Simulation summary

## Rb2SCl6 [#225], uniaxially strained by -0.5% along [111]
PBEsol+D3(BJ) results
lowest optical phonon at the zone centre (negative if imaginary): 61.92 cm⁻¹
mean electronic relative permittivity: 4.106
long-wavelength refractive index (mean over directions): 2.026
birefringence (extraordinary less ordinary index): 0.007

## Rb2HgF6 [#225], uniaxially strained by +1.6% along [001]
r2SCAN results
volume: 17.7 Å³/atom

## LaYAgAl [F-43m]
r2SCAN results
volume: 26.3 Å³/atom

## Hf3Fe2Ag [#123]
r2SCAN results
shear modulus: 56.2 GPa
Young's modulus: 148 GPa
Poisson ratio: 0.31
density: 12.2 g/cm³
hydrostatic bulk modulus: 132 GPa
universal anisotropy index: 0.10

## RbAu(SeO4)2 [#12]
r2SCAN results
vibrational free energy (50 K): 68 meV/atom
vibrational free energy (100 K): 65 meV/atom
vibrational free energy (200 K): 50 meV/atom
vibrational free energy (298 K): 29 meV/atom
vibrational free energy (600 K): -74 meV/atom
vibrational free energy (1000 K): -263 meV/atom

## LiNbCoAl [#216], uniaxially strained by -1.6% along [110]
HSE06 results
onset of strong absorption (10 per μm): 1.770 eV
reflectance at 589 nm: 55.60 %
refractive index at 589 nm: 6.445
extinction coefficient at 589 nm: 1.623
refractive index at 193 nm: 1.671
extinction coefficient at 193 nm: 2.090

## CuAlGeSe4 [I-4], (110) surface, ending in half a plane of AlSe2 over Se, from the bulk band edges
r2SCAN results
surface ionization energy: 5.90 eV

## fluorite-type CaF2 (110)–Nb (110) interface
r2SCAN+rVV10 results
remark: this method failed a lab check: a work of adhesion's change between two substrates
work of separation: 0.77 J/m²
work of adhesion (at most twice the metal's surface energy): 0.77 J/m²
contact angle: 134 degrees

## RbHgRhF6 [#149]
HSE06 results
calculated least direct gap: 3.63 eV
calculated band gap with spin-orbit coupling: 3.42 eV
calculated least direct gap with spin-orbit coupling: 3.53 eV

## chalcopyrite AgGaS2 [#122]
PET-OMat, harmonic, on a structure that the potential relaxed and DFT didn't results
remark: without LO-TO splitting
highest zone-center phonon: 333 cm-1
observed: highest zone-centre phonon 368.3 cm⁻¹ (E(TO) mode)

## SrAu3Zn2 [#63]
r2SCAN results
quadrupole coupling size (Zn): 7.91 MHz
highest NQR line (Zn): 2.36 MHz

## In2Ga2N3As [Pmm2], +3.6% biaxial strain in the (010) plane, other dimensions held
HSE06 results
density of states within about 0.2 eV of the Fermi level: 0.083 states/eV per atom
energy relative to the unstrained cell: 34.50 meV/atom
mean in-plane stress, positive in tension: 8.995 GPa

## YCu2F6 [#12]
HSE06 results
calculated gap of one spin: 5.33 eV

## NbS [I41md]
LDA results
formation energy: -1.23 eV/atom

## a-Zr–Si–O (16.7 at.% Zr, 16.7 at.% Si and 66.7 at.% O), Y_Zr center, average over sites, Fermi level at the valence band maximum, referenced to hexagonal close-packed Y and omega-phase Zr
r2SCAN results
remark: the same calculation in HSE06 failed its lab check; a learned potential made the glass
formation energy (charge 0): 2.15 eV
formation energy (charge -1): 2.54 eV

## Bi2TeO6 [#14], 600 K
r2SCAN results
median free path (heat carriers): 13 nm
median speed (heat carriers): 1.8 km/s
median lifetime (heat carriers): 6.3 ps